DFT results

Within r2SCAN meta-GGA, francium radium niobium oxide (FrRa$_2$Nb$_3$O$_{10}$) (P4/mmm, No. 123) is found to have an effective hole mass parallel to the ab plane of 1.9 m_e. Rb$_2$OsOCl$_5$ (I4mm, No. 107) was studied in r2SCAN+rVV10, where its m*$_h$,∥c equals 38 m_e. Within r2SCAN+rVV10, LaI$_2$Cl (Cmcm, No. 63) is found to have an electron effective mass along [100] of 2.3 m_e, an effective electron mass in the b direction of 2.4 m_e and a conduction-band effective mass along c of 4.0 m_e. Ba(PF$_6$)F (P-1, No. 2) was studied in r2SCAN meta-GGA, where its d$_{NN}$(P–F) equals 1.60 Å and its d$_{NN}$(Ba–F) equals 2.52 Å. Within r2SCAN + spin-orbit coupling, Fr$_5$ClF$_4$ (C2/m, No. 12) is found to have a r2SCAN+SOC band gap of 4.97 eV. intermetallic ZrCu$_4$Al$_8$ (I4/mmm, No. 139) was studied in r2SCAN meta-GGA, where its rigidity modulus equals 69.5 GPa, its Young's modulus E equals 176 GPa, its ν equals 0.27, its density equals 4.96 g/cm³, its bulk modulus B equals 125 GPa and its universal anisotropy index A^U equals 0.16. intermetallic MnNi$_4$Au (P-1, No. 2) (constrained to the MnPd$_4$Au lattice) was studied in HSE06 hybrid DFT, where its net magnetization equals 0.56 μ_B/atom. scandium aluminum nitride (Sc$_3$AlN) (Pm-3m, No. 221) was studied in r2SCAN meta-GGA, where its formation enthalpy equals -1.20 eV per atom. intermetallic MgTi$_2$Pt$_3$ (P4/mmm, No. 123) was studied in r2SCAN meta-GGA, where its ρλ product along the least favorable axis equals 12.7 ×10⁻¹⁶ Ω m². Within HSE06 hybrid DFT, Cs2CdNiF6 (Fm-3m) (remark: not the ground state) is found to have a K$_0$ of 67 GPa. Within r2SCAN meta-GGA, yttrium tin germanide (YSnGe) (Cmcm, No. 63) is found to have a K$_0$ of 71 GPa. Measurements on TiCo2Al (Fm-3m) find an ordered moment of 0.35 μB (for Co). TiCo2Al (P4/mmm) was studied in r2SCAN meta-GGA, where its average DOS within approximately ±0.4 eV of the Fermi level equals 0.320 states/eV per atom, its spin polarisation of the electronic states near the Fermi level equals 85.07 % and its maximum spin magnetic moment on a single atom equals 0.873 μ_B. Within DFT (PBEsol), cesium indium sulfide (CsInS$_2$) (R-3m, No. 166) is found to have a formation enthalpy of -0.91 eV per atom. iridium gallium sulfide (IrGaS) (Pmn2$_1$, No. 31) was studied in r2SCAN meta-GGA, where its lowest zone-center optical phonon frequency (negative if imaginary) equals 96.59 cm-1. Within r2SCAN+rVV10, NbSeCl$_3$ (P2/c, No. 13) is found to have a bulk-to-shear modulus ratio of 2.29, a compressional wave velocity of 2.76 km/s, a transverse speed of sound of 1.45 km/s, an average speed of sound of 1.62 km/s, a T$_{Debye}$ of 166 K and a glass limit of κ$_{lat}$ of 0.37 W/mK. Within HSE06 + spin-orbit coupling, ordered In$_{0.875}$Ga$_{0.125}$P (F-43m, No. 216) is found to have an undoped Seebeck coefficient at 900 K in the density-of-states scattering model of -768 μV K⁻¹.